{"formula": "C54-titanium disilicide", "case": "double counting: fixed, bands: r2scan, kelvin: 600", "xc": "r²SCAN+DMFT at 600 K with a fixed double counting, paramagnetic", "paramagnetic DMFT band gap [eV]": 0.0, "m*/m_DFT from DMFT": 1.10, "Sommerfeld coefficient γ per formula unit from DMFT [mJ/(mol K²)]": 2.6, "largest PM-state long-lived site magnetic moment along one axis calculated with DMFT [μ_B]": 0.00, "largest equal-time local moment ⟨m_z²⟩^(1/2) from dynamical mean-field theory (DMFT) [μ_B]": 1.63, "measured": "TiSi2 (Fddd): band gap = 0 eV (a metal, no gap); TiSi2 (face-centred orthorhombic, Fddd): Sommerfeld coefficient = 3.36 mJ/(mol K²) (single crystal, low-temperature heat capacity)"}
{"formula": "B2 FeTi", "case": "u: 1.0, j: 0.2, double counting: fixed, bands: r2scan, kelvin: 600", "xc": "r²SCAN+DMFT at 600 K with U = 1 eV, J = 0.2 eV and a fixed double counting, paramagnetic", "paramagnetic DMFT band gap [eV]": 0.0, "m*/m_DFT from DMFT": 1.00, "Sommerfeld coefficient γ per formula unit from DMFT [mJ/(mol K²)]": 0.8, "largest PM-state long-lived site magnetic moment along one axis calculated with DMFT [μ_B]": 0.00, "largest equal-time local moment ⟨m_z²⟩^(1/2) from dynamical mean-field theory (DMFT) [μ_B]": 1.48, "measured": "FeTi (CsCl type, Pm-3m): band gap = 0 eV (a metal, no gap), Sommerfeld coefficient = 0.18 mJ/(mol K²) (annealed)"}
{"formula": "orthorhombic dimanganese boride", "xc": "PBEsol+DMFT at 600 K with a fixed double counting, paramagnetic", "paramagnetic DMFT band gap [eV]": 0.0, "m*/m_DFT from DMFT": 1.74, "Sommerfeld coefficient γ per formula unit from DMFT [mJ/(mol K²)]": 10.4, "largest equal-time local moment ⟨m_z²⟩^(1/2) from dynamical mean-field theory (DMFT) [μ_B]": 2.10, "long-time μ_loc (DMFT) [μ_B]": 0.62, "measured": "Mn2B (phase not stated): band gap = 0 eV (a metal, no gap), Sommerfeld coefficient = 13.761 mJ/(mol K²)"}
{"formula": "YCoC", "sg": "Cmcm", "xc": "PBEsol+DMFT at 600 K with a fixed double counting, paramagnetic", "paramagnetic DMFT band gap [eV]": 0.0, "m*/m_DFT from DMFT": 1.57, "Sommerfeld coefficient γ per formula unit from DMFT [mJ/(mol K²)]": 14.1, "largest equal-time local moment ⟨m_z²⟩^(1/2) from dynamical mean-field theory (DMFT) [μ_B]": 1.52, "largest PM-state long-lived site magnetic moment along one axis calculated with DMFT [μ_B]": 0.44, "measured": "YCoC (P42/mmc): band gap = 0 eV (a metal, no gap), Sommerfeld coefficient = 14.01 mJ/(mol K²)"}
{"formula": "cobalt monoboride", "sg": "Cmcm, #63", "case": "double counting: fixed, bands: r2scan, kelvin: 600", "xc": "r²SCAN+DMFT at 600 K with a fixed double counting, paramagnetic", "paramagnetic DMFT band gap [eV]": 0.0, "m*/m_DFT from DMFT": 1.30, "Sommerfeld coefficient γ per formula unit from DMFT [mJ/(mol K²)]": 1.7, "largest PM-state long-lived site magnetic moment along one axis calculated with DMFT [μ_B]": 0.10, "largest equal-time local moment ⟨m_z²⟩^(1/2) from dynamical mean-field theory (DMFT) [μ_B]": 1.39, "measured": "CoB (Pnma): band gap = 0 eV (a metal, no gap), Sommerfeld coefficient = 0.66 mJ/(mol K²)"}
{"formula": "ThCr2Si2-type SrCo2P2", "sg": "I4/mmm", "case": "double counting: fixed, bands: pbesol, kelvin: 600", "xc": "PBEsol+DMFT at 600 K with a fixed double counting, paramagnetic", "paramagnetic DMFT band gap [eV]": 0.0, "m*/m_DFT from DMFT": 1.43, "Sommerfeld coefficient γ per formula unit from DMFT [mJ/(mol K²)]": 21.4, "largest PM-state long-lived site magnetic moment along one axis calculated with DMFT [μ_B]": 0.28, "largest equal-time local moment ⟨m_z²⟩^(1/2) from dynamical mean-field theory (DMFT) [μ_B]": 1.40, "measured": "SrCo2P2 (I4/mmm): Sommerfeld coefficient = 39.6 mJ/(mol K²)"}
{"formula": "cubic VSrO3", "case": "double counting: following, bands: pbesol, kelvin: 600", "xc": "PBEsol+DMFT at 600 K, paramagnetic", "paramagnetic DMFT band gap [eV]": 0.0, "m*/m_DFT from DMFT": 1.63, "Sommerfeld coefficient γ per formula unit from DMFT [mJ/(mol K²)]": 7.6, "largest PM-state long-lived site magnetic moment along one axis calculated with DMFT [μ_B]": 0.38, "largest equal-time local moment ⟨m_z²⟩^(1/2) from dynamical mean-field theory (DMFT) [μ_B]": 1.57, "measured": "VSrO3 (Pm-3m): Sommerfeld coefficient = 8.2 mJ/(mol K²) (from about 0.5 to 20 K, by heat-pulse calorimetry, on a polycrystal)"}
{"formula": "ReTaSi", "sg": "Ima2, #46", "xc": "r²SCAN+DMFT at 600 K with a fixed double counting, paramagnetic", "paramagnetic DMFT band gap [eV]": 0.0, "m*/m_DFT from DMFT": 1.07, "Sommerfeld coefficient γ per formula unit from DMFT [mJ/(mol K²)]": 1.6, "equal-time local moment from DMFT [μ_B]": 1.661, "long-time μ_loc (DMFT) [μ_B]": 0.06, "measured": "band gap = 0 eV (a metal, no gap), Sommerfeld coefficient = 5.37 mJ/(mol K²) (below 15 K, from the heat capacity, on a polycrystal)"}